Compound; Space group; Case; Functional; Remark; Result
Ba2SrLu4O9; R32; at 10 GPa; PBEsol; -; directionally averaged hole effective mass (harmonic mean) 0.998 m0
tetragonal IrFeHf2; P4/mmm; -; r2SCAN; -; "electric field gradient asymmetry η at the hafnium nucleus 0.00; main component V_zz of the EFG tensor at Fe 2.11 ×10²¹ V/m²; electric field gradient asymmetry η at the iron nucleus 0.00"
RuAl2 (001)/InSe (0001) (P63/mmc); -; -; r²SCAN+rVV10; -; "work of separation W_sep 0.66 J m⁻²; shortest film–substrate distance 2.56 Å; dipole potential step across the interface -0.07 eV"
tetragonal EuC2; I4/mmm; -; r2SCAN; -; "reflectivity (450 nm) 8 %; reflectivity (550 nm) 11 %; reflectivity (633 nm) 22 %; reflectivity (650 nm) 24 %"
VSb3S8; R-3m; -; HSE06+D3(BJ); -; maximum site-projected spin moment 2.018 Bohr magnetons
AgAl6; R-3m; -; r2SCAN; -; worst-axis resistivity scaling figure of merit ρ_0 × λ 9.77 ×10⁻¹⁶ Ω m²
monoclinic Zn2Cu2Pd5; Cm; -; r2SCAN; -; "CIELAB lightness 82; a* value 0.00; colour coordinate b* 5; CIELAB chroma 5"
tetragonal CmSi2; I41/amd; -; PBEsol+U; -; "density of electronic states g(E) within roughly 0.2 eV on either side of the Fermi level 0.639 states/eV per atom; near-E_F spin polarization -35.72 %; maximum site-projected spin moment 6.373 Bohr magnetons"
In0.875Ga0.125As/InP on InP(001); -; -; HSE06+SOC; -; "conduction band offset ΔE_c (positive if lower in In0.875Ga0.125As) 0.460 eV; valence band offset ΔE_v (positive if lower in InP) 0.555 eV; theoretical energy gap of In0.875Ga0.125As 0.369 eV; theoretical energy gap of InP 1.384 eV"
triclinic V2FeAgO7; P-1; -; r²SCAN+U; -; "second-order elastic constant C24 -22.2 GPa; second-order elastic constant C25 -6.1 GPa; second-order elastic constant C26 2.3 GPa; second-order elastic constant C34 1.8 GPa; second-order elastic constant C35 -2.3 GPa; second-order elastic constant C36 4.0 GPa"
Zr2Ni2Sn; Cmmm; -; r2SCAN; -; "reflectance trough wavelength 700 nm; reflectivity at the dip wavelength 48 %"
tetragonal rutile VO2; -; -; r2SCAN; -; "density of electronic states g(E) within roughly 0.2 eV on either side of the Fermi level 0.457 states/eV per atom; near-E_F spin polarization 100 %; maximum site-projected spin moment 0.960 Bohr magnetons"
Sn3Zn3Te5Se; Cm; -; r²SCAN+rVV10; -; mean distance d_avg of the 4 nearest atoms from the Sn site 2.867 Å
hexagonal Ag3CuTi2; P-6m2; +1.5% biaxial strain in the (11-20) plane, other dimensions held; r2SCAN; -; lowest Γ-point phonon frequency excluding acoustic modes (imaginary reported as negative) 38.44 cm⁻¹
tetragonal Ag3Fr4Cl10; I4/mmm; -; r²SCAN+rVV10; -; theoretical band gap including spin-orbit coupling 0.00 eV
Al3PAsSb; P1; Ti substituting for Al (site 6 of 6), 1 in 24; PBEsol; doubtful: the moment doesn't fit the electron count, so bands are partly filled on this k-mesh; "net μ_spin per cell 0.754 Bohr magnetons; maximum site-projected spin moment 0.451 Bohr magnetons"
tetragonal AlCa; I4/mmm; -; r2SCAN; -; "main component V_zz of the EFG tensor at Al 0.38 ×10²¹ V/m²; electric field gradient asymmetry η at the aluminum nucleus 0.56; Al NQCC (absolute value) 1.34 MHz; max. NQR freq. (Al) 0.381 MHz"
wollastonite (CaSiO3); P-1; -; an estimate of Ce³⁺'s light (r²SCAN+U ΔSCF and a learned potential's force constants, scaled to measurement); -; estimated E_em (Ce³⁺, 5d→4f) 3.45 eV
monoclinic SrTlBr3; P21/m; -; r²SCAN+rVV10; -; "average Bader volume per Tl atom 32.1 Å³; average Bader volume per Sr atom 19.7 Å³; average Bader volume per Br atom 40.7 Å³"
monoclinic Al2InAs3; Cc; -; r²SCAN+rVV10; -; "average Bader volume per In atom 22.5 Å³; average Bader volume per Al atom 7.4 Å³; average Bader volume per As atom 36.2 Å³"
Na3BiO(OH)4·2H2O; P-1; -; r²SCAN+rVV10; -; "ratio of bulk to shear moduli (K/G) 2.18; longitudinal wave velocity 3.88 km s⁻¹; shear-wave speed c_s 2.07 km s⁻¹; average acoustic velocity 2.32 km s⁻¹; Debye temperature 326 K; minimum lattice contribution to the thermal conductivity 1.0 W m-1 K-1"
rhombohedral NiRuWSi3; R3m; -; MACE-MPA-0 (machine-learned potential); -; "arithmetic mean of the Voigt and Reuss shear moduli 36.24 GPa; polycrystalline Young's modulus (Hill) 101.1 GPa; elastic tensor component C11 189.2 GPa; elastic tensor component C12 133.2 GPa; elastic tensor component C13 139.6 GPa; elastic tensor component C33 267.4 GPa"
orthorhombic SnGa3Nb12; Pmmm; -; r2SCAN; -; "occupation n_4d per Nb atom 4.3; E_F-referenced center of mass of the occupied Nb 4d partial DOS -1.87 eV; occupation n_4s per Ga atom 1.0; E_F-referenced center of mass of the occupied Ga 4s partial DOS -7.04 eV; occupation n_4p per Ga atom 2.3; E_F-referenced center of mass of the occupied Ga 4p partial DOS -2.65 eV"
triclinic MnCr3P6O24; P1; -; r²SCAN+U; -; "main component V_zz of the EFG tensor at Mn 0.34 ×10²¹ V/m²; electric field gradient asymmetry η at the manganese nucleus 0.28; Mn NQCC (absolute value) 2.69 MHz; max. NQR freq. (Mn) 0.795 MHz"